Laboratory data

RbZnSClO4 (P21/c, Z = 4, diffraction) by measurement -> unit cell volume 577.4 Å³
ZrMn6Ge6 (P6/mmm, 13 atoms per cell, diffraction) by measurement -> unit cell volume 185.6 Å³
Cu4O3 (paramelaconite, tetragonal, I41/amd, Z = 4) by measurement -> unit cell volume 338.7 Å³
LaRu4P12 (Im-3, Z = 2) by measurement -> unit cell volume 522.8 Å³
UAsSe (ZrSiS type, P4/nmm, Z = 2) by measurement -> unit cell volume 132.2 Å³
HgI2 (I41/amd, 48 atoms per cell, 200 K, diffraction) by measurement -> unit cell volume 1904 Å³
RhSn (FeSi type (B20), P213, 8 atoms per cell) by measurement -> unit cell volume 134.2 Å³
LuNi4B (P6/mmm, 12 atoms per cell, 298 K) by measurement -> unit cell volume 145.9 Å³
NaTl (NaTl type, Fd-3m, Z = 8) by measurement -> unit cell volume 416.8 Å³
Li2AgSn (F-43m, Z = 4, diffraction) by measurement -> unit cell volume 281.3 Å³
La3Ni2B2N3 (I4/mmm, 20 atoms per cell, diffraction) by measurement -> unit cell volume 287.6 Å³
LuMnO3 (hexagonal, P63cm, Z = 6, powder, XRD Rietveld refinement) by measurement -> unit cell volume 357.9 Å³